Computed values

Formula, Symmetry, lab value, Method, Result
Li₃Al₂RhO₆, "C2/m, no. 12", -, r2SCAN shifted to the HSE06 gap, "n(589 nm, E ⊥ ab) 1.85; refractive index n along [100] at λ = 589 nm 1.98; b-axis refractive index at 589 nm 1.98"
LiPuSbS₄, "Imma, no. 74", -, r2SCAN+rVV10 shifted to the HSE06 gap, refractive index n along [100] at λ = 589 nm 2.72; b-axis refractive index at 589 nm 2.90; refractive index at 589 nm for light polarized along c 2.61
perovskite DyGaO₃, -, -, r2SCAN shifted to the HSE06 gap, refractive index n along [100] at λ = 589 nm 2.01; b-axis refractive index at 589 nm 1.98; refractive index at 589 nm for light polarized along c 2.02
La₃YbCu₂O₈, "P4mm, no. 99", -, r2SCAN shifted to the HSE06 gap, n⊥c (λ = 589 nm) 2.63; refractive index at 589 nm for light polarized along c 2.04
CaFeTeO₆, "P-31c, no. 163", -, r2SCAN+U shifted to the HSE06 gap, n⊥c (λ = 589 nm) 2.04; refractive index at 589 nm for light polarized along c 2.03
CsInSiO₄, "Imm2, no. 44", -, r2SCAN shifted to the HSE06 gap, refractive index n along [100] at λ = 589 nm 1.65; b-axis refractive index at 589 nm 1.67; refractive index at 589 nm for light polarized along c 1.66
CrTaO₄, "C2/m, no. 12", -, r2SCAN+U shifted to the HSE06 gap, refractive index at 589 nm in a direction 8° from the a axis 2.05; b-axis refractive index at 589 nm 2.08; principal refractive index at 589 nm (axis nearly normal to the ab plane) 2.15
BaIrH₅, "Pna2₁, no. 33", -, r2SCAN shifted to the HSE06 gap, refractive index n along [100] at λ = 589 nm 2.30; b-axis refractive index at 589 nm 2.27; refractive index at 589 nm for light polarized along c 2.35
Co₂(SeO₃)Cl₂, "P2₁/m, no. 11", -, r2SCAN+U+rVV10 shifted to the HSE06 gap, refractive index at 589 nm at 9° to the c axis 1.95; b-axis refractive index at 589 nm 1.96; refractive index nearly perpendicular to (100) at a wavelength of 589 nm 2.06
CsPbYBr₆, "P312, no. 149", -, r2SCAN+rVV10 shifted to the HSE06 gap, n⊥c (λ = 589 nm) 1.90; refractive index at 589 nm for light polarized along c 1.85
CdMnCl6, R-3m, -, r2SCAN+U+rVV10 shifted to the HSE06 gap, n⊥c (λ = 589 nm) 2.12; refractive index at 589 nm for light polarized along c 2.07
C12H16Cs2N12O16Zn, C2/m, -, r2SCAN+rVV10 shifted to the HSE06 gap, refractive index at 589 nm at 21° to the c axis 1.46; b-axis refractive index at 589 nm 1.77; refractive index at 589 nm in a direction 35° from the a axis 1.80
SrAg2SiSe2S2, C2, -, r2SCAN shifted to the HSE06 gap, refractive index at 589 nm in a direction 29° from the a axis 2.50; refractive index at 589 nm at 12° to the c axis 2.68; b-axis refractive index at 589 nm 2.73
Ba₃Sb₂(PO₄)₄, "C2/c, no. 15", -, r2SCAN shifted to the HSE06 gap, refractive index nearly perpendicular to (100) at a wavelength of 589 nm 1.76; refractive index at 589 nm at 7° to the c axis 1.80; b-axis refractive index at 589 nm 1.81
Cs₃Rb₃CaCl₈, "R-3m, no. 166", -, r2SCAN+rVV10 shifted to the HSE06 gap, n⊥c (λ = 589 nm) 1.55; refractive index at 589 nm for light polarized along c 1.56
BaPr₂Sc₂O₇, "P4₂/mnm, no. 136", -, r2SCAN shifted to the HSE06 gap, n⊥c (λ = 589 nm) 2.05; refractive index at 589 nm for light polarized along c 2.07
LiAgCl2, I-42d, -, r2SCAN shifted to the HSE06 gap, n⊥c (λ = 589 nm) 1.75; refractive index at 589 nm for light polarized along c 1.74
BaCo₂V₂O₈, "I4₁/acd, no. 142", -, r2SCAN+U shifted to the HSE06 gap, n⊥c (λ = 589 nm) 2.22; refractive index at 589 nm for light polarized along c 2.21
Li₂ThAs₂, "P-3m1, no. 164", -, r2SCAN shifted to the HSE06 gap, n⊥c (λ = 589 nm) 4.46; refractive index at 589 nm for light polarized along c 3.74
LiBaBiS₃, "P2₁/m, no. 11", -, r2SCAN+rVV10 shifted to the HSE06 gap, refractive index at 589 nm in a direction 31° from the a axis 2.80; refractive index at 589 nm at 46° to the c axis 2.88; b-axis refractive index at 589 nm 2.97
Ca6As2PCl3, C2/m, -, r2SCAN+rVV10 shifted to the HSE06 gap, "n(589 nm, E ⊥ ab) 2.53; b-axis refractive index at 589 nm 2.73; refractive index n along [100] at λ = 589 nm 2.74"
CsRbMnCl₄, "P2₁/m, no. 11", -, r2SCAN+U+rVV10 shifted to the HSE06 gap, b-axis refractive index at 589 nm 1.66; refractive index at 589 nm in a direction 46° from the a axis 1.66; refractive index at 589 nm at 24° to the c axis 1.67
CoTcCl₆, "C2/m, no. 12", -, r2SCAN+U+rVV10 shifted to the HSE06 gap, refractive index at 589 nm in a direction 43° from the a axis 2.07; n(589 nm) at 43° from the b axis 2.07; principal refractive index at 589 nm (axis nearly normal to the ab plane) 2.24
BaZnMnTe₃, "Cmcm, no. 63", -, r2SCAN+rVV10 shifted to the HSE06 gap, refractive index n along [100] at λ = 589 nm 3.12; b-axis refractive index at 589 nm 3.04; refractive index at 589 nm for light polarized along c 3.22
ZnIn₂S₄, "I-42m, no. 121", "ZnIn2S4 (R3m): refractive index 2.5 (single crystal, at 480 nm, interference fringes at 10 micrometre wavelength)", r2SCAN shifted to the HSE06 gap, n⊥c (λ = 589 nm) 2.46; refractive index at 589 nm for light polarized along c 2.50
KWO2F3, Imma, -, r2SCAN shifted to the HSE06 gap, refractive index n along [100] at λ = 589 nm 1.77; b-axis refractive index at 589 nm 1.54; refractive index at 589 nm for light polarized along c 1.65
Hf₂SnF₁₁, "Ibam, no. 72", -, r2SCAN shifted to the HSE06 gap, refractive index n along [100] at λ = 589 nm 1.34; b-axis refractive index at 589 nm 1.17; refractive index at 589 nm for light polarized along c 1.11
TbTmS2Br2, Pmm2, -, r2SCAN+rVV10 shifted to the HSE06 gap, refractive index n along [100] at λ = 589 nm 2.22; b-axis refractive index at 589 nm 2.27; refractive index at 589 nm for light polarized along c 2.12
SrCaZnSb₂, "Cmc2₁, no. 36", -, r2SCAN+rVV10 shifted to the HSE06 gap, refractive index n along [100] at λ = 589 nm 4.26; b-axis refractive index at 589 nm 4.05; refractive index at 589 nm for light polarized along c 3.85
BiScBr₆, "C2, no. 5", -, r2SCAN shifted to the HSE06 gap + SOC, "n(589 nm, E ⊥ ab) 2.19; refractive index n along [100] at λ = 589 nm 2.31; b-axis refractive index at 589 nm 2.32"
Cs3NbPoS3, R3m, -, r2SCAN+rVV10 shifted to the HSE06 gap, n⊥c (λ = 589 nm) 2.25; refractive index at 589 nm for light polarized along c 2.40
Na6OBr4, R-3c, -, r2SCAN shifted to the HSE06 gap, n⊥c (λ = 589 nm) 1.69; refractive index at 589 nm for light polarized along c 1.68